First-principles data

Ir3Te2I5 [P-1] by r2SCAN+rVV10 => magnetic moment per atom 0.00 μB per atom
Sr2Mg2Rh [P21/m] by DFT-PBEsol => mean atomic volume 30.2 Å3/atom
K2PbCl6 [Fm-3m] by DFT-HSE06 => calculated E_g 2.22 eV
ZrSnS2Se2 [Pm], sheet, 2 layers by PBE+D3(BJ) => cleavage energy 0.37 J/m^2
Mn2F5 [P-1] by r2SCAN+U => mean atomic volume 13.3 Å3/atom
Tl3NbTe4 [I-43m] by r2SCAN with spin-orbit coupling => r²SCAN spin-splitting energy ΔE at the VBM 0.000 meV, conduction-band-edge spin splitting calculated with r²SCAN 101 meV, r2SCAN Rashba coefficient α_R at the CBM 1.28 eV Å, r²SCAN single-axis weight of the spin polarisation at the bottom of the conduction band 100 %
HfTi2CN2 [P-3m1] by WC => average DOS within approximately ±0.2 eV of the Fermi level 0.333 states/eV per atom
Na [Im-3m] by DFT-PBEsol => average DOS within approximately ±0.4 eV of the Fermi level 0.467 states/eV per atom, shear modulus (VRH average) 2.82 GPa, Hill Young's modulus E_H 7.56 GPa, elastic stiffness c11 8.86 GPa, elastic stiffness c12 7.42 GPa, elastic stiffness c44 6.36 GPa; vs observed: shear modulus = 2.53 GPa (bcc, 298 K), Young's modulus = 6.79 GPa (bcc), C11 = 7.69 GPa (bcc, single crystal, 299 K, adiabatic), C12 = 6.3 GPa, C44 = 4.19 GPa (single crystal, 299 K, low reliability)